First-principles data

crystal	symmetry	system	functional	volume [Å³ per atom]	experiment
orthorhombic rubidium hydrosulfide	Cmcm	at 3 GPa	GGA-PBEsol	20.8	-
rhombohedral Na₂InAlF₆	R3	-	r²SCAN	14.3	-
orthorhombic Mn₂FeCo₄Ni₅	Pmm2	-	MACE-MPA-0 (machine-learned potential)	11.3	-
monoclinic LaMgCrSnO₆	Pc	-	r²SCAN+U	11.6	-
cubic rubidium hexachloroplumbate	Fm-3m	-	LDA	26.8	volume = 29.43 Å³/atom (diffraction)
rhombohedral TlAc(SeO₃)₂	R-3	-	r²SCAN	19.3	-
monoclinic LuBiO₄	P2₁/c	-	GGA-PBEsol	12.9	-
Li8SnSiO8	Amm2	-	GGA-PBEsol	9.8	-